DFT results

Calculations on Hf2Pd3Cu [P4mm] with r2SCAN meta-GGA (remark: metallic, and in good metals electrons carry most of the heat) yield an electronic heat conductivity λe at room temperature by the Wiedemann–Franz–Lorenz law of 72 W/(m·K), a B/G of 2.58, a longitudinal wave velocity of 4.52 km/s, a transverse acoustic velocity of 2.28 km/s, an average elastic wave velocity vm of 2.56 km/s, a ΘD of 300 K and a κL,min of 0.78 W/(m·K). Calculations on Hf on Si's site in Si2ON2 [Cmc21] with r2SCAN with HSE06 band edges yield a (+/0) thermodynamic transition level above the valence band edge of 0.49 eV, a (+/0) thermodynamic transition level below the conduction band edge of 6.11 eV, a (0/2-) thermodynamic transition level above the valence band edge of 5.48 eV and a (0/2-) thermodynamic transition level below the conduction band edge of 1.13 eV. Calculations on mercury(II) sulfate [Pmn21] with DD-r2SCANH yield a calculated Eg of 4.64 eV. As measured, HgSO4 (Pmn21) has a band gap of 4.13 eV (298 K, UV-Vis-NIR transmittance). Calculations on a H interstitial in actinium trichloride [P63/m] with r2SCAN+rVV10 with HSE06 band edges yield a ZPL for capture of a valence-band hole (initial charge state -1) of 3.74 eV, a Franck-Condon shift dFC for capture of a hole by a center of charge -1 of 2.06 eV, a vertical emission energy for radiative hole capture by the -1 state of 1.69 eV and a spectral width of the emission at room temperature (h⁺ capture, initial q = -1) of 0.79 eV.